As measured, unstrained Co (P63/mmc) has a Sommerfeld coefficient of 4.73 mJ/(mol K²) (low-temperature specific heat). At the PBEsol+DMFT level, hcp Co (P6₃/mmc) (+3% shear deformation between [11̄00] and [0001]) shows an electronic heat capacity coefficient γ of 12.88 mJ/(mol K²).
At the r2SCAN meta-GGA level, In1 Pt5 Sb1 (P4/mmm) shows an energy above hull of 0.0 meV/atom, a cohesive energy of 5.18 eV/atom, a states at Fermi level of 0.18 per eV per atom, an unenhanced Sommerfeld coefficient of 2.94 mJ/(mol K²), a density of 16.43 g/cm³ and a formation energy with spin-orbit coupling of -0.367 eV/atom.
At the r2SCAN meta-GGA level, As5 Co5 V4 (I4̄) shows an isochoric heat capacity (50 K) of 39 J/(mol K), an isochoric heat capacity (100 K) of 150 J/(mol K), an isochoric heat capacity (200 K) of 272 J/(mol K), an isochoric heat capacity (298 K) of 311 J/(mol K), an isochoric heat capacity (600 K) of 339 J/(mol K) and an isochoric heat capacity (1000 K) of 346 J/(mol K).
According to PBEsol+DMFT, Co3 Mo1 (Pmmn) has an electronic heat capacity coefficient γ of 24.124 mJ/(mol K²).
At the r2SCAN meta-GGA level, HfNiRuGa (F-43m) shows an energy above hull of 86 meV/atom, a cohesive energy of 5.59 eV/atom, a states at Fermi level of 0.58 per eV per atom, an unenhanced Sommerfeld coefficient of 5.52 mJ/(mol K²), a density of 11.63 g/cm³ and a formation energy with spin-orbit coupling of -0.557 eV/atom.
According to r2SCAN meta-GGA, Pt1 Sb1 Tb1 (F4̄3m) has a vibrational entropy (50 K) of 17.1 J/(mol K), a vibrational entropy (100 K) of 49.8 J/(mol K), a vibrational entropy (200 K) of 95.4 J/(mol K), a vibrational entropy (298 K) of 123.9 J/(mol K), a vibrational entropy (600 K) of 175.5 J/(mol K) and a vibrational entropy (1000 K) of 213.6 J/(mol K).
According to r2SCAN meta-GGA, CaAg9Sn2 (R-3m) has an energy above hull of 107 meV/atom, a cohesive energy of 2.90 eV/atom, a states at Fermi level of 0.34 per eV per atom, an unenhanced Sommerfeld coefficient of 9.6 mJ/(mol K²), a density of 8.46 g/cm³ and a formation energy with spin-orbit coupling of -0.033 eV/atom.
According to r2SCAN meta-GGA, Cu1 O7 V2 Zn1 (C2) has a vibrational entropy (50 K) of 20 J/(mol K), a vibrational entropy (100 K) of 64 J/(mol K), a vibrational entropy (200 K) of 154 J/(mol K), a vibrational entropy (298 K) of 228 J/(mol K), a vibrational entropy (600 K) of 387 J/(mol K) and a vibrational entropy (1000 K) of 519 J/(mol K).
At the r2SCAN meta-GGA level, Mg1 N2 Zr1 (Pnma) shows a vibrational entropy (50 K) of 2.4 J/(mol K), a vibrational entropy (100 K) of 11.6 J/(mol K), a vibrational entropy (200 K) of 38.8 J/(mol K), a vibrational entropy (298 K) of 64.8 J/(mol K), a vibrational entropy (600 K) of 124.0 J/(mol K) and a vibrational entropy (1000 K) of 172.4 J/(mol K).
At the r2SCAN+rVV10 level, non-crystalline Ge₂₆As₂₈Te₁₈Se₂₈ (remark: a learned potential made the glass) shows a vibrational entropy at 300 K of 4.93 k_B per atom and a zero-point energy of 26.2 meV/atom.
At the r2SCAN meta-GGA level, B6 O12 S1 Zn4 (I4̄3m) shows a vibrational entropy (50 K) of 12 J/(mol K), a vibrational entropy (100 K) of 58 J/(mol K), a vibrational entropy (200 K) of 172 J/(mol K), a vibrational entropy (298 K) of 283 J/(mol K), a vibrational entropy (600 K) of 568 J/(mol K) and a vibrational entropy (1000 K) of 828 J/(mol K).
At the PBEsol+DMFT level, HfZrNi2Si4 (P4mm) (at 6 GPa) shows an electronic heat capacity coefficient γ of 10.536 mJ/(mol K²).
At the r2SCAN+rVV10 level, non-crystalline Ge₃₁As₁₂Te₄₇Se₁₀ (remark: a learned potential made the glass) shows a vibrational entropy at 300 K of 5.35 k_B per atom and a zero-point energy of 22.8 meV/atom.
According to r2SCAN meta-GGA, Ag3Sn with Zn on 5 of 18 Ag sites and Al on 1 of 6 Sn sites has a volume change on forming from the elements of -3.45 %, a heat of formation of 0.0290 eV/atom and an energy above competing phases of 0.050 eV/atom.
According to PET-MAD, harmonic, on a structure that the potential relaxed and DFT didn't, La2Zn3P4 (P21/m) has a ratio of the lowest phonon gap's upper edge to its lower (1 if there is no gap) by a learned potential of 1.09, a zero-point energy by a learned potential of 33.2 meV per atom and a vibrational entropy at 298 K by a learned potential of 298.8 J/(mol K).
According to PBEsol+DMFT, Al1 Co1 Ru1 (Cmcm) has an electronic heat capacity coefficient γ of 43.56 mJ/(mol K²).
According to r2SCAN meta-GGA, Al-doped NiGa (Al on 3/10 Ga sites) has a volume change on forming from the elements of -17.5 %, a heat of formation of -0.458 eV/atom and an energy above competing phases of 0.026 eV/atom.
In the lab, NbS2 (P63/mmc) shows a Sommerfeld coefficient of 18.39 mJ/(mol K²) (below 10 K, from the heat capacity, on a polycrystal). At the PBEsol+DMFT level, 2H-NbS₂ (+2% uniaxial strain parallel to [112̄0]) shows an electronic heat capacity coefficient γ of 7.998 mJ/(mol K²).
At the r2SCAN meta-GGA level, In3 La2 Si1 (Pmm2) shows an energy above hull of 63 meV/atom, a cohesive energy of 3.91 eV/atom, a states at Fermi level of 0.42 per eV per atom, an unenhanced Sommerfeld coefficient of 6.00 mJ/(mol K²) and a density of 6.54 g/cm³.
At the r2SCAN meta-GGA level, Bi2 Cd1 O6 Pb1 (R3) shows an isochoric heat capacity (50 K) of 58 J/(mol K), an isochoric heat capacity (100 K) of 115 J/(mol K), an isochoric heat capacity (200 K) of 184 J/(mol K), an isochoric heat capacity (298 K) of 214 J/(mol K), an isochoric heat capacity (600 K) of 239 J/(mol K) and an isochoric heat capacity (1000 K) of 246 J/(mol K).
At the r2SCAN meta-GGA level, Ba3 Ga2 Zn4 (C2/m) shows an energy above hull of 52 meV/atom, a cohesive energy of 2.27 eV/atom, a states at Fermi level of 0.77 per eV per atom, an unenhanced Sommerfeld coefficient of 16.29 mJ/(mol K²) and a density of 5.45 g/cm³.
According to r2SCAN meta-GGA, LaY2Ag (P4mm) has an energy above hull of 42 meV/atom, a cohesive energy of 3.88 eV/atom, a states at Fermi level of 0.90 per eV per atom, an unenhanced Sommerfeld coefficient of 8.52 mJ/(mol K²) and a density of 5.85 g/cm³.
According to r2SCAN+rVV10, non-crystalline (In₂O₃)₀.₄₃₉(ZnO)₀.₄₀₃(SnO₂)₀.₁₅₈ (remark: a learned potential made the glass) has a vibrational entropy at 300 K of 2.72 k_B per atom and a zero-point energy of 59.9 meV/atom.
According to PET-MAD, harmonic, at constant volume, on a structure that the potential relaxed and DFT didn't, Ag1 O6 P1 Sc2 (P2₁/c) has a harmonic heat capacity at 298 K by a learned potential of 180 J/(mol K).
At the DFT (PBEsol) level, Al1 In1 N2 (Pmn2₁) shows a lowest optical phonon at the zone centre (negative if imaginary) of 99.83 cm⁻¹, a mean linear thermal expansion coefficient at 300 K of 3.582 10⁻⁶/K, a mean Grüneisen parameter at 300 K of 0.755, a heat capacity at constant pressure at 300 K of 70.88 J/(mol K) and an entropy at 298.15 K of 66.56 J/(mol K).
According to r2SCAN meta-GGA, Co4 Sn1 U1 (F4̄3m) has an energy above hull of 98 meV/atom, a cohesive energy of 4.61 eV/atom, a states at Fermi level of 1.23 per eV per atom, an unenhanced Sommerfeld coefficient of 17.46 mJ/(mol K²), a density of 11.23 g/cm³ and a formation energy with spin-orbit coupling of -0.030 eV/atom.
At the r2SCAN meta-GGA level, C1 Cu1 N1 Te1 (R3m) shows a lowest optical phonon at the zone centre (negative if imaginary) of 117.2 cm⁻¹, a thermal expansion coefficient across the c axis at 300 K of 20.83 10⁻⁶/K, a mean Grüneisen parameter at 300 K of 0.786, a heat capacity at constant pressure at 300 K of 83.48 J/(mol K) and an entropy at 298.15 K of 125.64 J/(mol K).
According to r2SCAN meta-GGA, HfZrPd4Al2 (P-6m2) has an energy above hull of 0.0 meV/atom, a cohesive energy of 5.30 eV/atom, a states at Fermi level of 0.63 per eV per atom, an unenhanced Sommerfeld coefficient of 11.92 mJ/(mol K²), a density of 9.18 g/cm³ and a formation energy with spin-orbit coupling of -0.848 eV/atom.
According to r2SCAN meta-GGA, Ag3 Ba3 Sr2 (Cmcm) has an energy above hull of 40 meV/atom, a cohesive energy of 2.46 eV/atom, a states at Fermi level of 0.76 per eV per atom, an unenhanced Sommerfeld coefficient of 14.32 mJ/(mol K²) and a density of 4.72 g/cm³.
At the r2SCAN+rVV10 level, Br6 Cu2 Na1 Rb2 (C2/m) shows an energy above hull of 47 meV/atom, a cohesive energy of 3.01 eV/atom, a states at Fermi level of 0.37 per eV per atom, an unenhanced Sommerfeld coefficient of 9.6 mJ/(mol K²) and a density of 3.86 g/cm³.
According to r2SCAN meta-GGA, O4 Tb1 V1 (I4₁/amd) has a vibrational entropy (50 K) of 7.8 J/(mol K), a vibrational entropy (100 K) of 31.2 J/(mol K), a vibrational entropy (200 K) of 80.4 J/(mol K), a vibrational entropy (298 K) of 120.6 J/(mol K), a vibrational entropy (600 K) of 208.2 J/(mol K) and a vibrational entropy (1000 K) of 280.2 J/(mol K).
At the r2SCAN meta-GGA level, B1 Co3 La1 (Imma) shows an energy above hull of 116 meV/atom, a cohesive energy of 4.98 eV/atom, a states at Fermi level of 0.61 per eV per atom, an unenhanced Sommerfeld coefficient of 7.25 mJ/(mol K²) and a density of 7.38 g/cm³.